In the lab, Co2Sn (P63/mmc) shows a volume of 12.62 Å³/atom (diffraction). We ran DFT (r2SCAN) on the Co-Sn compound Co₂Sn (space group P6₃/mmc, no. 194) and found that its volume is 13.8 Å³ per atom.
When the (101) surface of ThCr2Si2-type Ir₂CeSi₂ (half a layer of Ce termination above Ir) is calculated with DFT (r2SCAN), the work function is 2.67 eV.
When CoPdNi4 (space group Cmmm) (+0.75% biaxial strain in the (001) plane) is calculated with HISS (remark: doubtful: it relaxed to a cell whose proportions differ from the given one's by over 8%), the magnetic moment is 1.01 μB per atom.
We ran DFT (r2SCAN) on Sc₄GaS₃ (scandium gallium sulfide) (space group I4/mmm, no. 139) and found that its bulk modulus is 94 GPa.
We ran PET-OMat-S (machine-learned potential) on SrRuIrSi₂ (strontium ruthenium iridium silicide) (space group I4̄m2, no. 119) and found that its lowest optical phonon at the zone centre (negative if imaginary) is 124.5 cm⁻¹.
When Pb₂NbO₈Se₂Cl (space group P2₁, no. 4) (r²SCAN-relaxed geometry) is calculated with G₀W₀@r2SCAN, the theoretical least direct gap is 4.47 eV.
We ran r2SCAN+rVV10 on the In-Sn-Bi compound In₂Sn₃Bi₂ (space group Pnnm, no. 58) and found that its field gradient Vzz (In) is 6.54 ×10²¹ V/m², its field gradient's asymmetry (In) is 0.19, its quadrupole coupling size (In) is 122 MHz, its highest NQR line (In) is 20.3 MHz, its field gradient Vzz (Bi) is -16.3 ×10²¹ V/m² and its field gradient's asymmetry (Bi) is 0.61.
When the Zr-Mo-Zn compound Zr₆MoZn (space group I4/mmm, no. 139) is calculated with DFT (r2SCAN), the resistivity times mean free path along worst axis is 22.0 ×10⁻¹⁶ Ω m².